Computed values

Calculations on Ge1 Pb3 Te4 (No. 160) with r²SCAN+rVV10 yield a magnetic moment of 0.00 μB/atom.

With PET-OMAD-S (machine-learned potential), we obtain for chalcopyrite AgAlTe$_2$ an elastic constant C$_{44}$ of 22.30 GPa, a maximum zone-centre phonon frequency ω$_{max}$ of the modelled cell of 309.4 cm^-1, a Poisson's ratio (Voigt–Reuss–Hill average) of 0.346, a longitudinal sound speed in the polycrystalline material of 3.582 km/s, a v$_t$ (polycrystal) of 1.739 km/s and a θ$_D$ from the mean sound velocity of 187.2 K.

With TASK, we obtain for Cl6 La1 Li1 Rb2 (No. 14) a theoretical direct–fundamental bandgap difference (TASK) of 0.00 eV.

With r²SCAN+rVV10, we obtain for Cs2 I4 Mn1 (No. 11) a theoretical min. direct gap of 3.01 eV.

With r²SCAN, we obtain for La1 O6 Pd2 (No. 162) a magnetic moment of 0.11 μB/atom.

In the lab, unstrained PtGa2 (Fm-3m) shows a volume of 17.21 Å³/atom (diffraction). With LDA, we obtain for fluorite-type PtGa$_2$ (-1% (110) biaxial strain) a volume of 16.8 Å^3/atom.

With GW (G0W0 from PBE), we obtain for Al1 Ba1 H1 Si1 (No. 156) (uniaxial strain ∥ [0001]: -2.4%) a theoretical VBM–CBM gap of 0.99 eV.

Calculations on C1 Cl2 La2 (No. 166) with r²SCAN+rVV10 yield a theoretical density of 4.60 g/cm3, an energy above the lowest-energy combination of other phases of 158 meV atom⁻¹ and an E$_{coh}$ per atom of 5.44 eV per atom.

With LDA, we obtain for Ba4 O1 S3 (No. 221) an effective mass of electrons of 0.41 m_0.

Calculations on ordered CuI$_{0.5}$Br$_{0.5}$ (No. 115) with HSE06 yield a theoretical VBM–CBM gap of 2.35 eV.

With DD-r²SCANH with spin-orbit coupling, we obtain for Cu3 Sb1 Se3 (No. 148) an excess of the smallest direct bandgap over the fundamental bandgap at the DD-r2SCANH level of 0.06 eV.

Calculations on α-NaFeO2-type SrHfN2 (R-3m) with a calculation of effective masses (r²SCAN on HSE06's structure, without spin-orbit coupling) yield a lowest hole effective mass in any crystal direction of 0.42 m_0, a highest hole effective mass in any crystal direction of 1.09 m_0, a splitting between the top two valence bands at the VBM of 0.00 eV, a smallest splitting between the lowest and next conduction bands near the conduction band minimum of 4.60 eV and a minimum energy spacing between the highest and second-highest valence bands near the band edge of 0.00 eV.